| compound | symmetry | system | lab value | method | remark | result |
|---|---|---|---|---|---|---|
| VFeSb | F$\bar{4}$3m | - | a = 5.826 Å (polycrystal, 300 K, powder XRD) | PBEsol | - | a-axis lattice constant 5.722 Å; crystallographic density D$_x$ 8.101 g/cc; mean NN distance 2.478 Å; d$_{min}$(V–first shell) 2.478 Å; maximum first-shell bond length around vanadium 2.478 Å |
| MgSe2O5 | Pbcn | F on O's site, site 8d at 0.19 0.21 0.16 | - | HSE06 | - | ε(+/0) − E$_v$ 2.21 eV; E$_c$ − ε(+/0) 2.18 eV; ε(0/-) − E$_v$ 2.73 eV; E$_c$ − ε(0/-) 1.67 eV |
| NiCu | Pnma | - | - | r2SCAN | - | mean Bader atomic volume of nickel 11.1 Å^3; mean Bader atomic volume of copper 10.8 Å^3 |
| Mo$_4$C | Pmn2$_1$ | - | - | r2SCAN | - | volume 13.8 Å³ per atom |
| barium hexathiohypodiphosphate (Ba$_2$P$_2$S$_6$) | P2$_1$/c | barium vacancy, in the growth that favours it most | - | r2SCAN+rVV10 with HSE06 band edges | - | E$_{form}$ (E$_F$ at midgap) 0.01 eV |
| FeP$_2$(001)/Ta$_3$N$_5$(001) junction, lattice match 3 | - | - | - | r2SCAN+rVV10 with HSE06 band edges | - | E$_v$(film) - E$_v$(substrate) 0.799 eV; E$_c$(film) - E$_c$(substrate) 0.179 eV |
| NaAlSi$_7$P$_2$ | P2$_1$/m | temperature: 300 | - | Boltzmann equation in r2SCAN | - | average κ$_L$ at 300 K (BTE, r2SCAN) 9.97 W/m·K; average frequency-normalised phonon broadening at 300 K at the r2SCAN level 0.7 %; off-diagonal fraction κ$_{OD}$/κ$_L$ at 300 K (BTE, r2SCAN) 6.80 % |
| scandium(III) sulfide (Sc$_2$S$_3$) | Fddd | at 0.5 GPa | Sc2S3 (Fddd) at ambient pressure: band gap 2.8 eV | DD-r2SCANH | - | calculated direct gap E$_g$,dir 2.249 eV |
| HoIrF$_7$ | P2$_1$ | - | - | r2SCAN | - | local magnetic moment on Ir excluding 4f moments 0.50 μB |
| CdMg2ZnS4 | P3m1 | - | - | HSE06 | - | calculated direct gap E$_g$,dir 3.034 eV; reciprocal of the direction-averaged inverse hole effective mass 0.596 m0 |
| cesium hexafluorobromate (CsBrF$_6$) | R$\bar{3}$m | (11$\bar{2}$0) slab, 14.4 Å film | - | r2SCAN | - | mean NN distance 2.045 Å; film thickness (nucleus to nucleus) 14.28 Å; shortest interatomic contact 1.871 Å |
| ScPt$_3$(111) grown on ScRh$_3$(111) | - | - | - | r2SCAN+rVV10 | - | work of separation 4.63 J/m²; shortest nearest-neighbor distance across the interface 2.76 Å; contact potential difference Φ(film) − Φ(substrate) 0.646 eV |
| PbInSeI | R3m | temperature: 300 | - | r2SCAN+rVV10 | - | κ$_L$ along the highest-κ direction at 300 K (r2SCAN, BTE) 0.62 W/m·K; κ$_L$ (avg., isotopically pure, 300 K, r2SCAN-BTE) 0.61 W/m·K; τ$_{4ph}$⁻¹/τ$_{tot}$⁻¹ for heat-carrying modes (r2SCAN-BTE, T = 300 K) 13.0 %; r2SCAN BTE mean free path Λ$_{50}$ at 50% thermal conductivity accumulation at 300 K 5.9 nm; a-axis lattice thermal conductivity at 300 K (r2SCAN, phonon BTE) 0.62 W/m·K; lattice thermal conductivity along the b axis at 300 K (BTE, r2SCAN) 0.62 W/m·K |
| otavite (CdCO3) | R-3c | - | - | r2SCAN | - | C11 193 GPa; C12 100 GPa; C13 81.2 GPa; C33 107 GPa; C44 36.1 GPa; C14 15.4 GPa |
| cubic Sc2O3 | Ia-3 | N on O's site next to N on O's site | - | PBE0 | the host may rearrange around N_O–N_O(+4) | association energy (energy released on pairing) for $\mathrm{N_{O}}$ (q = +2) + $\mathrm{N_{O}}$ (q = +2) -> ($\mathrm{N_{O}}$–$\mathrm{N_{O}}$) (q = +4) 2.71 eV |
| RbZn(HSeO3)2Cl | P2/c | interstitial Cl, in the growth that favours it most | - | r2SCAN with HSE06 band edges | further charges may be stable | defect formation energy at the valence band maximum (q = +1) 0.79 eV; defect formation energy at the valence band maximum (q = 0) 2.57 eV; defect formation energy at the valence band maximum (q = -1) 4.39 eV |